Computed values

Compound & Symmetry & System & Theory & Remark & Result & lab value \\
\hline
AuNi$_3$Sn$_3$(010) slab & Cm, No. 8 & film 8.0 angstroms in thickness & HSE06 & - & average DOS within approximately ±0.2 eV of the Fermi level 0.412 states/eV per atom & - \\
ordered Cs$_{0.5}$Rb$_{0.5}$NaTiO$_3$ & Amm2, No. 38 & uniaxially strained by +3.6% along [100], zero transverse strain & r2SCAN & - & strain-induced change in total energy 13.11 meV per atom; σ (uniaxial, tension positive) 7.406 GPa & - \\
barium imide & Cmcm, No. 63 & - & r2SCAN shifted to the HSE06 gap & - & calculated onset energy in excess of the band gap E$_g$ 0.37 eV; direct-transition absorption onset at α = 10 × 10⁴ cm⁻¹ 3.59 eV; α at 589 nm (direct transitions only) 0.00 per μm; photovoltaic efficiency limit of a 0.5 μm film from direct optical transitions 7.2 % & - \\
PtLa₃Cl₃ & I4₁32 & - & r2SCAN+rVV10 & - & enthalpy of formation -2.03 eV per atom & - \\
chalcopyrite magnesium germanium phosphide & - & - & HSE06 & - & calculated largest gap near E$_F$ 2.144 eV; calculated HOMO-LUMO energy gap ΔE$_{HL}$ 2.144 eV & MgGeP2 (sphalerite, F-43m): band gap = 2.0 eV \\
ScV$_2$B$_6$ & P6$_3$/mmc, No. 194 & - & OFR2 & - & cell volume per atom 8.4 Å3/atom & - \\
rhombohedral chromium(III) bromide & - & temperature: 600 K & r2SCAN+U+rVV10 & - & frequency at which the normalised accumulated lattice thermal conductivity for 100 nm crystallites reaches 50% 51 cm-1; frequency at which the normalised accumulated lattice thermal conductivity for 100 nm crystallites reaches 90% 117 cm-1 & - \\
GaSeBr & Pmn21 & - & r2SCAN+rVV10 & - & electric field gradient V$_{zz}$ at Ga -2.81 ×10²¹ V/m²; electric field gradient asymmetry η at the gallium nucleus 0.59; absolute value of the nuclear quadrupole coupling constant of gallium 11.6 MHz; highest-frequency Ga NQR line 6.14 MHz; electric field gradient V$_{zz}$ at Se -16.3 ×10²¹ V/m²; electric field gradient asymmetry η at the selenium nucleus 0.09 & - \\
KAuBr$_2$Cl$_2$ & C2/c, No. 15 & - & r2SCAN+rVV10 & - & K/μ 2.51; longitudinal elastic wave velocity (v$_l$) 2.38 km/s; S-wave velocity V$_S$ 1.21 km/s; v$_m$ 1.36 km/s; Debye characteristic temperature 132 K; minimum lattice contribution to the thermal conductivity 0.29 W m-1 K-1 & - \\
Ta$_6$W$_2$Mo & C2/m, No. 12 & - & r2SCAN & - & Ta 5d contribution to N(E$_F$) in states per eV per Ta atom 0.82; W 5d contribution to N(E$_F$) in states per eV per W atom 0.50; Mo 4d contribution to N(E$_F$) in states per eV per Mo atom 0.50 & - \\
RbTlThCl$_6$ & P$\bar{3}$1c, No. 163 & - & r2SCAN+rVV10 & - & electric field gradient V$_{zz}$ at Rb 2.25 ×10²¹ V/m²; electric field gradient asymmetry η at the rubidium nucleus 0.00; absolute value of the nuclear quadrupole coupling constant of rubidium 7.27 MHz; highest-frequency Rb NQR line 3.63 MHz; electric field gradient V$_{zz}$ at Tl 7.07 ×10²¹ V/m²; electric field gradient asymmetry η at the thallium nucleus 0.00 & - \\
MgMn6Sn6 & P6/mmm & - & r2SCAN & - & largest magnetic moment from the spin density integrated over an atomic sphere 3.68 μ_B; E(best non-AM order) − E(best AM order) -93 meV per magnetic atom & ordered moment = 2.32 μB (powder, for Mn, 2 K, neutron diffraction) \\
InGaTe2 & P3m1 & sheet, 2 layers & PBEsol+D3 & doubtful & conduction band minimum below the vacuum level 3.87 eV & - \\
LaTaTcO6 & C2/m & - & r2SCAN & - & largest atomic magnetic moment 1.60 μ_B; magnetisation μ$_{0M}$ 0.00 T; energy by which FM order is favored over the best competing order -61 meV per magnetic atom & - \\
MgNb2O6 & Pbcn & - & r2SCAN & - & calculated minimum direct band gap 4.11 eV & optical gap = 4.2 eV (single crystal, 15 K, optical absorption edge) \\
KSb$_5$S$_8$ & Pc, No. 7 & - & LAK & it relaxed far from the starting structure & cell volume per atom 29.1 Å3/atom & - \\
Ti$_{10}$CoSb$_5$ & I422, No. 97 & - & r2SCAN & - & compression modulus 125 GPa & - \\
Nd3Ti3O8Se2 & P21/m & - & r2SCAN+U shifted to the HSE06 gap & - & n at 589 nm along the indicatrix axis 50° from the crystallographic c axis 2.41; refractive index at 589 nm for light polarized at 26° to a 2.63; refractive index at 589 nm for light polarized at 17° to b 2.68 & - \\
La2In & Pnma & - & r2SCAN & - & cell volume per atom 33.3 Å3/atom & - \\
LaPdGe$_2$Si & I4mm, No. 107 & - & PBEsol & - & average DOS within approximately ±0.4 eV of the Fermi level 0.282 states/eV per atom & - \\
amorphous Ge$_{23}$Sb$_{23}$Se$_{29}$Te$_{25}$ & - & - & r2SCAN+rVV10 & a learned potential made the glass; its conductivities tend to be high & κ$_{min}$ (Cahill-Pohl, 300 K) 0.27 W m-1 K-1; Cahill-Pohl minimum thermal conductivity at high temperature 0.27 W m-1 K-1; longitudinal wave velocity 2.36 km/s; S-wave velocity 1.26 km/s & - \\
LTO La$_2$NiO$_4$ & - & pressurized to 2.5 GPa & PBEsol & - & average DOS within approximately ±0.4 eV of the Fermi level 0.263 states/eV per atom; spin polarisation in the vicinity of the Fermi level -40.92 %; largest atomic spin magnetic moment 0.417 μ_B & La2NiO4 (Cmce) at ambient pressure: ordered moment = 1.7 μB (for Ni, roughly, by neutron diffraction) \\
RaPb$_2$BrF$_5$ & P4/nmm, No. 129 & - & HSE06 & - & calculated minimum direct band gap 4.42 eV; bandgap calculated with spin–orbit coupling (SOC) 3.91 eV; calculated E$_g$^dir (with SOC) 4.08 eV & - \\
InBaF₅ & Pmc2₁ & - & r2SCAN & - & shortest In–F distance 2.04 angstrom; shortest Ba–F distance 2.63 angstrom & - \\